Simulation summary

At the DFT (r2SCAN) level, cubic zirconium oxysulfide (space group P213, No. 198) shows a single-crystal elastic constant C11 of 217 GPa, a single-crystal elastic constant C12 of 106 GPa and a single-crystal elastic constant C44 of 60.4 GPa.
At the DFT (r2SCAN) level, marcasite FeS2 (space group Pnnm) shows a harmonic mean of the directional hole effective masses of 0.782 m_0.
According to r²SCAN+rVV10, rock-salt ScBi (space group Fm-3m) has an electronic density of states N(E_F) with SO coupling of 0.19 per eV per atom.
According to DFT (r2SCAN), In substituting for Si at the ScSi(010)/Si(001) interface (0.42×10¹⁴ per cm²) (remark: a nearly equal site gives another shift; the reference site may not be converged; an idealized interface; this method failed its lab check) has a ΔE_seg (bulk Si → interface) of -0.71 eV and an interfacial segregation energy relative to bulk ScSi of -0.86 eV.
At the DFT (r2SCAN) level, K2NiF4-type Ba2RuO4 shows a net magnetization of 0.3 μ_B/atom.
At the r²SCAN+U level, Ba4Co3NbO12 (space group P1) shows a nearest-neighbour Co–O distance of 1.84 angstrom, a nearest-neighbour Nb–O distance of 1.94 angstrom and a nearest-neighbour Ba–O distance of 2.77 angstrom.
According to r²SCAN+U, trigonal NiSnTeO6 (space group P-31c, No. 163) (at 300 K) has a lattice thermal conductivity κ_L of an individual 100 nm crystallite along the a axis of 11 W m⁻¹ K⁻¹, an intragrain lattice thermal conductivity along b for a grain size of 100 nm of 11 W m⁻¹ K⁻¹ and a single-grain lattice thermal conductivity κ_l (c axis, 100 nm grain) of 12 W m⁻¹ K⁻¹.
According to DFT (r2SCAN), orthorhombic Sr3PtSn2 (space group Pnma, No. 62) has a plasma energy ħω_p of 2.19 eV, an RMS Fermi velocity of 2.91 ×10⁵ m/s, an electrical resistivity times electron MFP of 33.0 ×10⁻¹⁶ Ω m², a ħω_p,min of 0.98 eV, a maximum plasma energy ħω_p of 3.42 eV and a product of resistivity and electron mean free path along the most favourable axis of 15.1 ×10⁻¹⁶ Ω m².
In experiments on Pb3O4 (P42/mbc), the volume is 18.20 Å³/atom (293 K, diffraction). At the DFT-PBEsol level, Pb3O4 (space group P42/mbc) shows a V/N of 19 Å³ per atom.
According to r²SCAN with HSE06 band edges, the Li vacancy (V_{Li}) in layered lithium niobite (in the growth that favours it most) has a defect formation energy of the 0 charge state for E_F at the valence band edge of 0.58 eV and a defect formation energy of the -1 charge state for E_F at the valence band edge of 0.63 eV.
At the DFT (r2SCAN) level, tetragonal UAsS (space group P4/nmm, No. 129) shows an occupation n_6d per U atom of 2.3, an occupation n_5f per U atom of 3.0, a centroid of the occupied U 5f PDOS (E_F = 0) of -0.64 eV, an occupation n_4s per As atom of 1.6, a centroid of the occupied As 4s PDOS (E_F = 0) of -10.92 eV and an occupation n_4p per As atom of 3.3.
According to r²SCAN+U, monoclinic MgNiSi2O6 (space group C2/c, No. 15) (at 600 K) has a phonon thermal conductivity along the a axis of 5.2 W m⁻¹ K⁻¹, a lattice thermal conductivity along the b axis of 5.0 W m⁻¹ K⁻¹ and a c-axis phonon thermal conductivity k_ph of 7.9 W m⁻¹ K⁻¹.
At the DFT-PBEsol level, orthorhombic Pt2PdGa (space group Fmmm, No. 69) shows a compression modulus of 223 GPa.
According to DFT (r2SCAN), Y2MgRu3 (space group P63/mmc) has an E_f of -0.2 eV/atom.
At the r²SCAN+U level, triclinic Ca2CoPtO6 (space group P-1, No. 2) shows a net magnetization of 0.0 μ_B/atom.
According to DFT (r2SCAN), cubic copper germanide (space group Pm-3m, No. 221) has a wavelength at the reflectance minimum of 420 nm and a R at the reflectance dip of 37 %.